First-principles data

Within r2SCAN, Th7Rh3 in P63mc is found to have a nearest-neighbour bond length d(Th–Rh) of 2.86 angstrom. Within r2SCAN, ScMgPd4Ga2 in R-3m is found to have an unscreened free-electron (Drude) plasma energy of 5.40 eV, a lowest of the three principal unscreened plasma energies of 4.74 eV, a first (lowest) plasmon energy of 13.11 eV, a LSPR quality factor −ε′/ε″ (λ = 633 nm) of 0.05, a solar absorptance at zero transmittance of 37 % and a VLT (10 nm film) of 36 %. Within PBEsol, inverse perovskite Sc3InN is found to have a volume of 17 A^3/atom. Measurements on it find a volume of 17.60 Å³/atom (diffraction). LiNbO3-type ZnGeO3 was studied in r2SCAN, where its magnitude of C_Q(Ge) equals 2.64 MHz, its highest NQR transition frequency for Ge equals 0.440 MHz, its electric field gradient V_zz at O equals 9.14 ×10²¹ V/m², its η_Q(O) equals 0.80, its magnitude of C_Q(O) equals 5.66 MHz and its highest NQR transition frequency for O equals 1.55 MHz. Within mBEEF, ScAlRh2 in Fm-3m is found to have a volume of 15 A^3/atom. Within PBEsol+DMFT, the neutral point defect Va_Fe (next to 8 Fe) in Fe5Al3 in Im-3m (32-atom host supercell) is found to have a long-time d-shell moment in the paramagnet (maximum over sites) of 2.308 Bohr magnetons and a largest instantaneous d-shell magnetic moment of 2.614 Bohr magnetons. The (001) face of CsLiZnTe2 in I-4m2 was studied in r2SCAN+rVV10 (remark: may be polar), where its γ_surf equals 0.8 J/m2. Pd2Sn in P63/mmc was studied in r2SCAN, where its plasma frequency equals 6.39 eV, its Fermi-surface rms average of v_F equals 7.86 ×10⁵ m/s, its λ × ρ_0 equals 10.0 ×10⁻¹⁶ Ω m², its lowest Drude plasma frequency equals 5.25 eV, its largest principal value of ω_p equals 6.89 eV and its ρλ along the most favorable axis equals 8.92 ×10⁻¹⁶ Ω m².